Computed values

crystal, symmetry, case, method, remark, result, measured
Ca2MgGa3, Cm, -, r2SCAN, -, free-carrier plasma frequency 3.58 eV; Fermi velocity vF (rms) 6.13 ×10⁵ m/s; bulk resistivity × electron mean free path 24.0 ×10⁻¹⁶ Ω m²; lowest free-carrier plasma energy 2.55 eV; maximum Drude plasma frequency 4.03 eV; ρ0λ along the best axis 19.1 ×10⁻¹⁶ Ω m², -
Pb3CdTe4, R-3m, +2.4% biaxial strain in the (0001) plane, PBEsol, -, hole effective mass mh* harmonically averaged over directions 0.215 m₀; strain-induced change in total energy 6.683 meV per atom; avg. in-plane stress (+ = tension) 1.378 GPa, -
C28H24N2O4S2, P-1, -, r2SCAN+rVV10 shifted to the HSE06 gap, -, RI at 589 nm (29° from the c axis) 1.69; RI at 589 nm (vibration direction 23° from a) 1.85; n(589 nm) at 20° from the b axis 2.22, -
molybdenum dioxide, Pnma, -, r2SCAN+U, -, atomic volume 11.9 Å^3/atom, MoO2 (P21/c): volume 10.83 Å³/atom (diffraction)
NH4GaF4, I4/mcm, holes, HSE06+SOC, -, 300 K Seebeck coefficient when doped to 1e+21 carriers per cubic centimeter 128 μV/K, -
Y6N5F, C2/m, -, r2SCAN, -, lowest principal value of ρe-ph at room temperature from r2SCAN with any correction for spin-orbit interaction 17.64 μΩ·cm, -
TiV4W3, P4/mmm, -, r2SCAN, -, Ti 3d partial density of states at the Fermi level per eV per Ti atom 1.06; V 3d partial density of states at the Fermi level per eV per V atom 1.02; W 5d partial density of states at the Fermi level per eV per W atom 0.52, -
Rh5GaAl2, Pbam, -, r2SCAN, -, C44 120 GPa; C55 106 GPa; C66 73.1 GPa, -
wolframite-type zinc tungstate, -, -2% uniaxial strain along [010], HSE06+BSE, -, binding energy of the lowest zero-momentum exciton 0.431 eV; excitation energy of the lowest-lying bright excitonic state 4.147 eV; refractive index at λ = 589 nm from the Bethe–Salpeter equation 2.340, "unstrained ZnWO4 (P2/c): refractive index 2.19 (single crystal, at 633 nm)"
CuFe2(PO4)3, C2/c, -, r2SCAN+U, -, principal component of the electric field gradient at the copper site -21.8 ×10²¹ V/m²; electric field gradient asymmetry η at the copper nucleus 0.21; Cu quadrupolar coupling constant CQ (absolute value) 116 MHz; highest pure quadrupole resonance frequency of copper 58.5 MHz; principal component of the electric field gradient at the iron site 2.68 ×10²¹ V/m²; electric field gradient asymmetry η at the iron nucleus 0.58, -
Hf3Pd3Al2, Cmcm, (114) surface, r2SCAN, -, E_surf 1.63 J/m^2, -
ordered Ga1.5Al0.5NSb, Cmm2, -, revTPSS, doubtful: it includes the strain energy of another functional's geometry, formation energy from the elements -0.01 eV/atom, -
Ba4Hf3O10, I4/mmm, -, r2SCAN, -, formation energy from the elements -3.56 eV/atom, -
Bi2Pd(SeO3)4, P2_1/c, -, r2SCAN, -, mh* (2° from c) 7.2 m₀; effective mass of holes in the b direction 12 m₀, -
magnesium oxide, Fm-3m, titanium at the magnesium position, PBE0, -, transition level ε(2+/+) measured from the VBM 3.45 eV; transition level ε(+/0) measured from the VBM 5.34 eV, -
AgZnAsO4, I-4, silicon at the arsenic position, r2SCAN with HSE06 band edges, further charges may be stable, number of unpaired electrons (q = 0) 1; number of unpaired electrons (q = -1) 0.00, -